| compound | symmetry | system | observed | method | remark | result |
|---|---|---|---|---|---|---|
| monoclinic CaO9Sr3Ta2 (100) surface | P2_1/c, #14 | - | - | r2SCAN | perhaps lowered by a distortion | γ_surf 1.27 J/m² |
| TiSe3 | P21/m | electrons | - | r2SCAN+SOC | The undoped crystal's own electrons and holes change the coefficient by 10 μV/K or more up to 10¹⁹ per cm³ at 300 K, up to 10²⁰ at 600 K and up to 10²⁰ at 900 K, and the second set's often at heavier doping and lower temperature too. Those values hang on the gap, and on giving electrons and holes the same relaxation time. r2SCAN usually makes a gap too narrow. HSE06 gives these bands a gap of 0.46 eV | Seebeck coefficient at 600 K and a carrier concentration of 1e+18 cm⁻³ -135 uV/K; Seebeck coefficient at 600 K and a carrier concentration of 1e+19 cm⁻³ -161 uV/K; Seebeck coefficient at 600 K and a carrier concentration of 1e+20 cm⁻³ -251 uV/K; Seebeck coefficient at 600 K and a carrier concentration of 1e+21 cm⁻³ -126 uV/K |
| tetragonal CoFeGeZn | I-4m2, #119 | - | - | r2SCAN | - | principal EFG component Vzz at the Zn site -2.50 ×10²¹ V/m²; EFG asymmetry (Zn) 0.00; abs(CQ) for Zn 7.38 MHz; highest pure quadrupole resonance frequency of zinc 2.21 MHz; principal EFG component Vzz at the Ge site -3.17 ×10²¹ V/m²; EFG asymmetry (Ge) 0.00 |
| monoclinic K2MgTe4Th | P2/m, #10 | - | - | HSE06 | - | theoretical minimum direct band gap 1.81 eV; theoretical SOC-corrected band gap 1.60 eV; theoretical minimum direct band gap with spin-orbit coupling 1.60 eV |
| LiDyP4O12 | C2/c | - | - | r2SCAN | 4f levels left out | pressure coefficient of the band gap dE_g/dP 58.6 meV/GPa; theoretical change in band gap per unit volumetric strain -3.52 eV; theoretical dE_g^dir/d ln V -3.58 eV; K 60.1 GPa |
| monoclinic C6HfTa5 | C2/m, #12 | - | - | r2SCAN | - | minimum Ta–C interatomic distance 2.22 Å; minimum Hf–C interatomic distance 2.26 Å |
| orthorhombic Ga4HfNi2Sc | Amm2, #38 | - | - | r2SCAN | - | interband imaginary permittivity ε″ at 0.5 eV 22; interband imaginary permittivity ε″ at 0.75 eV 21; interband imaginary permittivity ε″ at 1 eV 25; interband imaginary permittivity ε″ at 1.25 eV 33; interband imaginary permittivity ε″ at 1.5 eV 31; interband imaginary permittivity ε″ at 2 eV 21 |
| GeSb2Se2Te2 | R-3m | - | - | PBEsol | without LO-TO splitting | top zone-centre optical mode 171 1/cm |
| rhombohedral CsNiO9P3 | R3, #146 | - | - | r2SCAN+U | - | volume 16.1 A^3/atom |
| monoclinic lanthanum oxyorthosilicate (La2SiO5) | C2/c, #15 | (20-1) face, a half-occupied layer of O termination above O, from the bulk band edges | - | r2SCAN | - | valence band maximum below the vacuum level 6.24 eV |
| TiNb5Rh6 | Immm | - | - | r2SCAN | - | E_form -0.54 eV/atom |
| triclinic calcium carbonate (CaCO3) | P-1, #2 | (10-1) face, 2 O termination above C, from the bulk band edges | - | HSE06 | - | CBM depth below vacuum 0.79 eV |
| CoRuGa2 | P4/mmm | - | - | r2SCAN | - | bare intraband plasma frequency ħω_p 4.56 eV; ħω of the lowest plasmon 20.23 eV; −ε′/ε″ (633 nm) 0.03; solar-weighted absorptance of an optically thick sample 44 %; visible light transmission (VLT) through a 10 nm film 33 %; mean interband ε″ (800–2500 nm) 28 |
| trigonal SSe5Ti2V | P3m1, #156 | - | - | rev-vdW-DF2 | - | net spin moment 0.11 μ_B/atom |
| monoclinic B18OsRe5ScTi14 | Pm, #6 | - | - | r2SCAN | - | modulus of rigidity (G) 186 GPa; Young's modulus 449 GPa |
| TaMn3 | R-3m | - | - | r2SCAN | - | Ta 5d contribution to N(EF) in states per eV per Ta atom 0.82; Mn 3d contribution to N(EF) in states per eV per Mn atom 0.75 |
| tetragonal BrLaO2Pb | I4mm, #107 | - | - | SevenNet-l3i5+D3(BJ) (machine-learned potential) | - | compression modulus 33 GPa |
| Ba4TiRu3O12 | R-3m | - | - | r2SCAN | - | ⟨V_Bader⟩(Ba) 21.6 Å3; ⟨V_Bader⟩(Ti) 7.0 Å3; ⟨V_Bader⟩(Ru) 10.4 Å3; ⟨V_Bader⟩(O) 12.1 Å3 |
| tetragonal Cu4S4Ti | I-42m, #121 | - | - | r2SCAN+SOC | - | σaa/τ at zero doping and T = 900 K 0.00091 ×10¹⁸ per Ω m s; undoped conductivity σ along lattice vector c divided by scattering time τ at 900 K 0.0012 ×10¹⁸ per Ω m s |
| portlandite (calcium hydroxide) | - | - | C33 35.4 GPa (single crystal, Brillouin scattering), C44 11.4 GPa (single crystal, Brillouin scattering), C66 35 GPa (single crystal, Brillouin scattering) | vdW-DF3-opt2 | - | elastic tensor component C33 50.6 GPa; elastic tensor component C44 13.4 GPa; elastic tensor component C66 37.1 GPa |
| tetragonal Bi5Ca3 | I-4m2, #119 | - | - | r2SCAN+rVV10 | - | CIELAB lightness L* 86; a* 0.00; CIELAB b* 3; C*ab 3 |
| tetragonal CdF6NaZn | P4_2nm, #102 | - | - | HSE06 | - | theoretical band gap 0.00 eV |
| tetragonal LiMn4N4 | I4/m, #87 | - | - | r2SCAN | - | maximum magnetic moment on an individual atom 2.71 μ_B; magnetic polarization J 0.00 T; unsigned degree of spin polarisation at EF 0.00 %; energy change from FM to the most stable non-FM ordering -284 meV per magnetic atom |
| monoclinic AgBa2Pd2 | C2/c, #15 | - | - | r2SCAN | - | bare intraband plasma frequency ħω_p 2.54 eV; minimum principal-axis bare plasma energy ħω_p,min 1.98 eV; ħω of the lowest plasmon 7.27 eV; solar-weighted absorptance of an optically thick sample 52 %; visible light transmission (VLT) through a 10 nm film 37 %; width of the hyperbolic frequency range 0.00 eV |